{"formula": "ordered Mg0.75Zn0.25O", "sg": "Pm-3m, No. 221", "case": "at 20 GPa", "xc": "DFT (LDA)", "ε(0)": 9}
{"formula": "Ni6Be2H3", "sg": "P4/mmm", "xc": "DFT-r2SCAN", "electrical resistivity at 300 K [μΩ cm]": 8}
{"formula": "TlNbO4", "sg": "P2/c, No. 13", "xc": "DFT-r2SCAN", "ρ [g/cc]": 7.79, "energy above the convex hull of competing phases [meV per atom]": -28, "cohesive energy per atom [eV/atom]": 5.35}
{"formula": "ordered Cd0.5Zn0.5Se0.5S0.5", "sg": "P3m1, No. 156", "xc": "DFT-PBEsol", "V/N [Å³ per atom]": 23}
{"formula": "MgRh2Ge", "sg": "I4/mmm, No. 139", "case": "interstitial H", "xc": "DFT-r2SCAN", "E_bind (single H interstitial) [eV]": -0.39, "volume occupied by a single inserted H atom [Å^3]": 14.2, "change in total magnetic moment of the cell on adding one H atom [Bohr magnetons]": 0.00}
{"formula": "Sc3B5As7P", "sg": "Pm, No. 6", "xc": "DFT-PBEsol", "V/N [Å³ per atom]": 16}
{"formula": "LuCu2Si2", "sg": "I4/mmm", "xc": "DFT-r2SCAN", "E_f [eV/atom]": -0.6}
{"formula": "TlBa2AgTe4", "sg": "I-42m, No. 121", "xc": "DFT-r2SCAN", "calculated energy gap [eV]": 0.7}
{"formula": "AgCoCl4", "sg": "P2/m", "xc": "r2SCAN+U", "total magnetic moment per atom [Bohr magnetons per atom]": 0.0}
{"formula": "PtAu2", "sg": "I4/mmm", "xc": "isotropic Eliashberg theory in r2SCAN", "isotropic Eliashberg T_c (r2SCAN) [K]": 0.0}
{"formula": "InSnTe2", "sg": "P4/mmm, No. 123", "case": "+1% biaxial strain in the (001) plane", "xc": "DFT-r2SCAN", "lowest q = 0 optical phonon frequency ν_opt (minus sign if imaginary) [1/cm]": 16.29}
{"formula": "Li3AgGe", "sg": "P63mc", "xc": "r2SCAN+rVV10", "V/N [Å³ per atom]": 16}
{"formula": "NaCl-type TlBr", "xc": "DFT-PBE", "bulk modulus K [GPa]": 16, "experiment": "TlBr (Pm-3m): bulk modulus = 22.4 GPa (adiabatic)"}
{"formula": "TiSi", "sg": "Cmmm", "case": "+0.5% biaxial strain in the (010) plane", "xc": "DFT-PBEsol", "V/N [Å³ per atom]": 14}
{"formula": "IrO2", "sg": "P42/mnm", "case": "at 3 GPa", "xc": "PBEsol+SOC", "calculated energy gap [eV]": 0.0, "experiment": "IrO2 (rutile, P42/mnm) at ambient pressure: band gap = 0 eV (metallic, no gap)"}
{"formula": "AgCu2Al", "sg": "P-3m1", "xc": "DFT-PBEsol", "C13 [GPa]": 90.31, "C33 [GPa]": 239.6, "C44 [GPa]": 46.80, "intraband plasma frequency ω_p (isotropic average) [eV]": 7.282, "basal-plane Drude plasma energy ħω_p [eV]": 7.410, "Drude plasma frequency for light polarized along c [eV]": 7.018}
{"formula": "B2 PdCu", "sg": "Pm-3m, No. 221", "case": "-1.2% biaxial strain in the (001) plane", "xc": "SevenNet-0 (machine-learned potential)", "V/N [Å³ per atom]": 14, "experiment": "unstrained PdCu (Pm-3m): volume = 13.34 Å³/atom (diffraction)"}
{"formula": "TlAgF6", "sg": "P-1, No. 2", "xc": "DFT-r2SCAN", "ρ [g/cc]": 5.84, "cohesive energy per atom [eV/atom]": 2.82}
{"formula": "NiCr2S4", "sg": "C2/m, No. 12", "xc": "DFT-r2SCAN", "electron DOS mass [mₑ]": 1.14, "lightest principal electron mass [mₑ]": 0.49, "maximum directional electron effective mass [mₑ]": 2.05, "vertical energy gap from the conduction band edge to the next band up [eV]": 1.14, "DOS effective mass m_d* for holes [mₑ]": 1.53, "smallest principal effective mass of holes [mₑ]": 0.28}
{"formula": "LaAgCdAs2", "sg": "P3m1", "xc": "DFT-r2SCAN", "E_f [eV/atom]": -0.8}
{"formula": "Na2CdGeSe4", "sg": "I-4", "xc": "HSEsol", "calculated direct band gap [eV]": 2.52, "ρ [g/cc]": 4.06, "energy above the convex hull of competing phases [meV per atom]": 21}
{"formula": "CeRhSi2", "sg": "Cmcm, No. 63", "xc": "DFT-r2SCAN", "maximum on-site magnetic moment [Bohr magnetons]": 0.75, "μ_0M [T]": 0.00, "magnitude of the spin polarisation P at the Fermi energy [%]": 0.0, "energy change from FM to the most stable non-FM ordering [meV per magnetic atom]": -7}
{"formula": "WOBrF", "sg": "Immm, No. 71", "xc": "r2SCAN+rVV10", "ρ [g/cc]": 7.26, "energy above the convex hull of competing phases [meV per atom]": 57, "cohesive energy per atom [eV/atom]": 5.20, "DOS(E_F) [per eV per atom]": 0.25}
{"formula": "corundum-type Cr2O3", "case": "-1% biaxial strain in the (0001) plane", "xc": "DFT-PBEsol", "(0001) out-of-plane strain [%]": 1.100}